First-principles data

Crystal & Symmetry & System & observed & Method & Remark & Result \\
\hline
trigonal InAlWO₆ & P3̄1c & - & - & GGA-PBEsol & - & computed E$_{g}$^dir 2.811 eV \\
HfNAt & Pmmn & - & - & r2SCAN+rVV10 & - & distance between the nearest hafnium and nitrogen atoms 2.13 Å; distance between the nearest hafnium and astatine atoms 3.03 Å \\
TlNiAlF$_{6}$ & P312 & (0001) in-plane biaxial strain of +3.6% & - & HSE06 & - & largest local magnetic moment (spin contribution) 1.808 μ_B; strain energy 12.73 meV atom⁻¹; half-trace of the in-plane stress tensor (compression negative) 3.858 GPa \\
SbO(AsO$_{4}$) & P2$_{1}$2$_{1}$2$_{1}$ & (001) surface plane & - & r²SCAN & - & surface energy 1.05 J/m^2 \\
BaFeTe$_{3}$ & Aea2 & - & - & r²SCAN & - & volume 33.5 Å3/atom \\
tetragonal AgTi$_{2}$ZrN & P4/mmm & - & - & r²SCAN & - & average titanium spin moment with its induced spin polarisation included 0.57 μ_B \\
MnP-type platinum monogermanide & Pnma & - & - & r²SCAN & - & average Pt Bader charge -0.63 e; average Ge Bader charge 0.63 e \\
B2 ScCu(100) slab & - & - & - & r2SCAN+rVV10 & - & surface energy 1.93 J/m^2 \\
Zn2Cd3SSe4 & Imm2 & +1.5% biaxial strain in the (001) plane & - & GGA-PBEsol & - & minimum optical phonon frequency ω$_{min}$ at the Γ point (imaginary modes negative) 38.89 cm-1 \\
P4$_{2}$/mnm IrO$_{2}$(100) on top of P$\bar{3}$m1 CaMg$_{2}$N$_{2}$(0001) & - & - & - & r2SCAN+rVV10 with HSE06 band edges & this method failed a lab check: a barrier's change between two metals on one substrate & Φ$_{Bn}$ 1.43 eV; Φ$_{Bp}$ 1.87 eV \\
stishovite (silica) & - & temperature: 300 & thermal conductivity 80 W/(m K) (single crystal, 295 K, time-domain thermoreflectance) & Boltzmann equation in the hybrid HSE06 & - & average κ$_{L}$ at room temperature (HSE06, BTE) 87.10 W m⁻¹ K⁻¹; smallest principal value of the HSE06 BTE lattice thermal conductivity tensor at room temperature 67.78 W m⁻¹ K⁻¹; κ$_{L}$,max/κ$_{L}$,min at room temperature (HSE06, BTE) 1.86; mean relative phonon linewidth at room temperature (BTE, HSE06) 0.45 %; off-diagonal fraction κ$_{OD}$/κ$_{L}$ at room temperature from phonon Boltzmann transport at the HSE06 level 0.46 % \\
RaInP & Pnma & - & - & r2SCAN+rVV10 & - & C$_{abs}$/V of a small sphere in water (400–700 nm) 11 μm²/μm³; C$_{abs}$/V of a small sphere in water (700–1350 nm) 3.9 μm²/μm³ \\
SrPt2GaAl & I-4m2 & Au substituting for Pt, 1 in 10 & - & MS0 & - & DOS near E$_{F}$ (about ±0.4 eV) 0.447 states/eV per atom \\
MgScSi$_{2}$ & P4/mmm & - & - & GGA-PBEsol & - & minimum optical phonon frequency ω$_{min}$ at the Γ point (imaginary modes negative) 145.1 cm-1 \\
tetragonal BiMoNaO$_{8}$Re & I-4 & - & - & HSE06 & - & computed minimum direct energy gap 1.72 eV \\
Mo$_{4}$Cr$_{2}$Al$_{3}$C$_{3}$ & C2/c & - & - & r²SCAN & - & plasma frequency ω$_{p}$ 2.47 eV; v$_{F}$,rms 2.69 ×10⁵ m/s; ρ·λ 23.8 ×10⁻¹⁶ Ω m²; min. plasma freq. 2.01 eV; Drude plasma energy (maximum over directions) 2.76 eV; product of resistivity and electron mean free path along the most favourable axis 21.0 ×10⁻¹⁶ Ω m² \\